Calculations on Mg2CoAuN in P4/mmm with r2SCAN yield a L* of 82, an a* coordinate in CIELAB color space of -1, a CIE 1976 b* coordinate of 3 and a C* (CIELAB color) of 3. Calculations on NbW3SSe7 in Cm with rev-vdW-DF2 yield an E_f of -0.67 eV atom⁻¹. With r2SCAN, we obtain for sodium nitride in Pnma a cell volume per atom of 17.8 Å³ per atom. Measurements on Na3N (Pm-3m) find a volume of 26.37 Å³/atom (293 K, diffraction). With r²SCAN+rVV10, we obtain for C4H4O4 in Pc a centroid of the C-projected phonon DOS of 896 cm-1, a centroid of the H-projected phonon DOS of 1656 cm-1 and a centroid of the O-projected phonon DOS of 510 cm-1. Calculations on La2Ga3Sn3 in Pmmm with r2SCAN yield a shortest Ga–Sn distance of 3.08 Å, a smallest gallium–gallium separation d_min of 3.11 Å, a smallest tin–tin separation d_min of 3.21 Å and a shortest La–Ga distance of 3.22 Å. Calculations on CeCl2F4 in P2/m with r²SCAN+rVV10 yield a Fermi-level spin polarization of 83 %. Calculations on rock-salt YbS in Fm-3m with SCAN yield a cell volume per atom of 21.1 Å³ per atom. In the lab, it shows a volume of 22.87 Å³/atom (diffraction). With HSE06 + SOC, we obtain for holes in LaMgGa in P-62m a maximum power factor divided by relaxation time at 300 K of 9.1 ×10¹⁰ W/(m K² s), a maximum power factor divided by relaxation time at 600 K of 21 ×10¹⁰ W/(m K² s) and a maximum power factor divided by relaxation time at 900 K of 23 ×10¹⁰ W/(m K² s). Calculations on a scandium-site vacancy in Sc2GeTe4 in C2/m (in the growth regime where the defect forms most readily) with r²SCAN+rVV10 with HSE06 band edges (remark: further charges may be stable) yield a formation energy (charge 0, Fermi level at VBM) of 1.25 eV, a formation energy (charge -1, Fermi level at VBM) of 1.25 eV, a formation energy (charge -2, Fermi level at VBM) of 1.27 eV and a formation energy (charge -3, Fermi level at VBM) of 1.31 eV. Calculations on TaPt2Se3Te3 in P3m1 with rev-vdW-DF2 yield an E_f of -0.37 eV atom⁻¹. With r2SCAN, we obtain for LaCu2Ga5 in Immm a second-order elastic constant C11 of 139 GPa, a second-order elastic constant C12 of 60.7 GPa, a second-order elastic constant C13 of 48.5 GPa, a second-order elastic constant C22 of 189 GPa, a second-order elastic constant C23 of 53.7 GPa and a second-order elastic constant C33 of 149 GPa. With r²SCAN+U, we obtain for ZnV2O4 in Cm a G of 61.4 GPa, a modulus of elasticity in tension of 166 GPa, a Poisson's ratio ν of 0.36, a density of 5.12 g cm⁻³, a bulk modulus −V(∂P/∂V) of 191 GPa and a Ranganathan–Ostoja-Starzewski anisotropy index of 0.55. When ZnV2O4 (spinel, Fd-3m) is measured, the density is 5.17 g/cm³ (X-ray density). Calculations on Ca3GaN3 in P6_3/m (evaluated at temperature T = 600 K) with r2SCAN yield a phononic part of the thermal conductivity of 3.7 W m⁻¹ K⁻¹, an isotopically pure lattice thermal conductivity of 3.8 W m⁻¹ K⁻¹, a lattice thermal conductivity at a grain size of 100 nm of 2.7 W m⁻¹ K⁻¹, a thermal diffusivity due to phonons of 1.5 mm²/s, a ρc_v of 2.45 MJ/(m³ K) and a heat-capacity-weighted anharmonic linewidth (% of frequency) of 3.5. Calculations on Li12Mg3Hf2Zr7N18 in C2/m with r2SCAN yield an E_f of -1.40 eV atom⁻¹. Calculations on Ta3AsSe3 in P63/m with r2SCAN yield a plasma frequency of 1.62 eV, a Fermi-surface rms average of vF of 2.58 ×10⁵ m/s, a λ × ρ0 of 52.1 ×10⁻¹⁶ Ω m², a lowest free-carrier plasma energy of 1.22 eV, a maximum plasma frequency of 2.21 eV and a resistivity–mean free path product along the best axis of 28.5 ×10⁻¹⁶ Ω m². Calculations on Fe2VSe3 in P2_1/m with HSE06 yield a calculated band gap Eg of 0.55 eV. With HSE06, we obtain for MnAl2H5 in I4mm a calculated lowest direct bandgap of 2.36 eV and a calculated Eg^SOC of 1.17 eV. With r2SCAN, we obtain for Ti3Pd4Sn2 in P-3m1 a L* of 75, an a* coordinate in CIELAB color space of -1, a CIE 1976 b* coordinate of 1 and a C* (CIELAB color) of 2. With r2SCAN, we obtain for iridium in P4_2/mnm a reflectance at a wavelength of 450 nm of 70 %, a reflectance at a wavelength of 550 nm of 74 %, a reflectance at a wavelength of 633 nm of 74 % and a reflectance at a wavelength of 650 nm of 75 %. Calculations on LiNbI6 in C2/m with r²SCAN shifted to the HSE06 gap + SOC yield an index of refraction at 25° to the a-axis for a wavelength of 589 nm of 2.39, a n (E ∥ b, λ = 589 nm) of 2.71 and a refractive index at 46° from [001] at a wavelength of 589 nm of 3.06. Calculations on suolunite (Ca2Si2O5(OH)2·H2O) in Fdd2 with r2SCAN yield a maximum phonon frequency of 3276 cm-1, a highest longitudinal-optic mode frequency at the Brillouin zone centre of 3276 cm-1, a mean phonon frequency of 747 cm-1, a ΘD from the first moment of the phonon DOS of 1433 K, a largest phonon band gap of 1057 cm-1 and a phonon zero-point energy EZP of 138.9 meV/atom. Calculations on Sc6ZrIn5 in Immm with r2SCAN yield a magnetization M of 0.22 μB per atom. Calculations on NaAgCa2Br6 in R3 with HSE06 yield a calculated band gap Eg of 4.63 eV. Calculations on NaBi2OsO6 in R3 with r2SCAN yield a magnetization M of 0.00 μB per atom. With r2SCAN, we obtain for VMnRuAl in F-43m a DOS(EF) of 0.54 per eV per atom. With r2SCAN, we obtain for La3PtAu2 in Immm a ρ × λ (worst axis) of 21.5 ×10⁻¹⁶ Ω m². With r2SCAN, we obtain for BaMg2InSi in I4mm a bare intraband plasma frequency ħω_p of 3.62 eV, a minimum unscreened plasma energy over polarizations of 2.31 eV, a lowest volume plasmon energy Ep of 11.25 eV, a fraction of incident sunlight absorbed by an opaque specimen of 50 %, a light transmittance τv of a 10 nm layer of 27 % and a width of the photon-energy range with hyperbolic dispersion of 0.38 eV. Calculations on SrAu9Al3 in C2/m with r2SCAN yield an ε′(633 nm) of -15 and an imaginary permittivity ε″ at 633 nm of 15. Calculations on Li3Al2VO6 in C2/m with r²SCAN+U yield an average electron effective mass of 14.00 m_e. With r²SCAN+rVV10 shifted to the HSE06 gap, we obtain for Rb3H2I in P-3m1 a n∞ of 1.67, an optical permittivity ε_opt of 2.78, a refractive index n (λ = 589 nm) of 1.71, a long-wavelength birefringence of 0.024, a birefringence Δn at 589 nm of 0.028 and a νd of 21. Calculations on Ta2Sb4O11 in P-1 with r2SCAN yield an elongation of the Wulff polyhedron of 1.28, a Wulff shape flatness of 1.61, a fraction of the Wulff shape covered by the predominant {hkl} family of 47 %, a surface energy weighted by Wulff facet area fractions of 0.316 J m-2, a nanoparticle formation energy (size 5 nm) of -2.037 eV atom⁻¹ and a Wadell sphericity of the Wulff polyhedron of 0.79. With r2SCAN, we obtain for MgAl2Se4 in R-3m an E_f of -1.14 eV atom⁻¹.